[r²SCAN+rVV10] Ag2HgSiTe3Se (space group Cm): electron mass (along b) = 0.10 m_e, electron mass (at 16° from c) = 0.24 m_e, electron mass (at 16° from the normal to the bc plane) = 0.26 m_e
[r²SCAN+rVV10] ZrSe2 (space group R-3m): volume = 26 Å³/atom
[DFT-r2SCAN] Mg2Pd3In (space group P-3m1): bulk modulus = 116 GPa
[HSE06+SOC] SbTe (space group P-3m1), electrons: Seebeck coefficient at 600 K (doping 1e+18 per cm³) = 59 μV/K, Seebeck coefficient at 600 K (doping 1e+19 per cm³) = 45 μV/K, Seebeck coefficient at 600 K (doping 1e+21 per cm³) = -67 μV/K
[rev-vdW-DF2] KSb (space group P21/c): formation energy = -0.5 eV/atom; vs measured: formation enthalpy = -83 kJ/mol (298 K, thermochemical tables)
[SevenNet-l3i5+D3(BJ) (machine-learned potential)] ordered Ba0.5Ca0.5F (space group R-3m), uniaxially strained by +1.6% along [11-20]: lowest optical phonon at the zone centre (negative if imaginary) = 89.44 cm⁻¹
[WC] Ti3N (space group P6322): density of states within about 0.2 eV of the Fermi level = 0.592 states/eV per atom
[evGW0@PBEsol] CsAuS2O8 (space group P-1): calculated band gap = 5.1 eV
[DFT-r2SCAN] La2Pd4Ge3As (space group P4mm), (104) surface: surface energy = 1.0 J/m2
[DFT-r2SCAN] Nb2W5 (space group R-3m): bulk modulus = 275 GPa
[r²SCAN with HSE06 band edges] Sr2BiV3O11 (space group P-1), interstitial H, in the growth that favours it most: formation energy with Fermi level at valence band top (charge +1) = -1.61 eV, formation energy with Fermi level at valence band top (charge 0) = 1.20 eV, formation energy with Fermi level at valence band top (charge -1) = 5.03 eV, formation energy with Fermi level at valence band top (charge -2) = 9.13 eV
[r²SCAN+rVV10] ZnGa2Te3Se (space group P1): elastic constant (C11) = 59.9 GPa, elastic constant (C12) = 27.8 GPa, elastic constant (C13) = 30.3 GPa, elastic constant (C22) = 58.4 GPa, elastic constant (C23) = 30.3 GPa, elastic constant (C33) = 60.6 GPa
[DFT-HSE06] C4H5CuN2S3 (space group P21/c): calculated layer band gap = 2.94 eV
[DFT-r2SCAN] MgSnF4 (space group P-1): mean phonon frequency (Mg) = 338 cm-1, mean phonon frequency (Sn) = 110 cm-1, mean phonon frequency (F) = 270 cm-1
[DFT-r2SCAN] EuAl2Si2O8 (space group P-3c1): mean electron effective mass = 0.47 m_e
[r²SCAN shifted to the HSE06 gap] BaNiN3 (space group C2/m): refractive index at long wavelengths = 2.52, electronic permittivity = 6.34, refractive index at 589 nm = 3.21, birefringence at long wavelengths = 1.185, birefringence at 589 nm = 1.779, onset of direct absorption at 1 per μm = 1.88 eV